Formula  Space group  Case  experiment  Functional  Remark  Result
CdSe7Zn6  R3m  -  -  GW (G0W0 from r2SCAN)  -  calculated electronic band gap 2.0 eV
K2CeUS4  P2/m  -  -  r2SCAN+rVV10  -  density of states at the Fermi level 0.027 per eV per atom
AsNV3  Cmcm  (110) surface, 8.8 Å thick film  -  GGA-PBEsol  -  E_vac − E_F 4.0 eV
Cu3LaZn2  P6/mmm  -  -  r²SCAN  -  CIE 1976 lightness 81; color coordinate a* 5; CIE 1976 b* coordinate 8; CIE 1976 a,b chroma 10
Be2S3Zn  Fdd2  native beryllium interstitial, optimal growth conditions for forming the defect  -  r2SCAN with HSE06 band edges  -  formation energy for E_F in the middle of the band gap 2.70 eV
AgBaScSe3  P2_1/m  zirconium substitutional on scandium, optimal growth conditions for forming the defect  -  r2SCAN+rVV10 with HSE06 band edges  -  formation energy for E_F in the middle of the band gap 0.43 eV
BeDyFe4  P6/mmm  (20-21) surface  -  r²SCAN  -  surface energy γ 2.0 J/m2
Be2SiO4 (beryllium silicate)  R-3  -  volume = 8.82 Å³/atom (diffraction)  PET-OMat (a learned potential that was trained on PBE), at its own relaxed structure and not DFT's  -  volume per atom 9 Å3/atom
tetragonal YPO4(110)/rhombohedral CaPdF6(01-12)  -  -  -  r2SCAN+rVV10  -  ideal work of separation 0.59 J/m2; smallest cross-interface atomic separation 2.42 angstrom; dipole-induced potential shift at the interface 0.32 eV
MgPd4  I4/m  -  -  r²SCAN  -  interband ε_2 at 3 eV 11; interband ε_2 at 5 eV 5.6
melt-quenched amorphous Hf-Sc-O-N (cation ratio Hf:Sc = 69:31, N/(N+O) = 0.23)  -  -  -  r2SCAN+rVV10  a learned potential made the glass  material density 8.14 g cm⁻³
C17H9ClO3  P-1  -  -  r2SCAN+rVV10  -  formation energy per atom -0.1 eV per atom
SSn5Te4  R-3m  -  -  WC  doubtful: it includes the strain energy of another functional's geometry  formation energy per atom -0.4 eV per atom
Mg4PdSn2  Cmmm  -  -  r²SCAN  -  reflectivity (450 nm) 62 %; reflectivity (550 nm) 57 %; reflectivity (633 nm) 55 %; reflectivity (650 nm) 54 %
Sn2Zr  Fddd  (111) surface, terminated by Sn over Sn and Zr  -  r²SCAN  -  surface energy γ 1.1 J/m2
Mo2O6V  P4_2/mnm  -  -  r2SCAN+U  -  formation energy per atom -2.2 eV per atom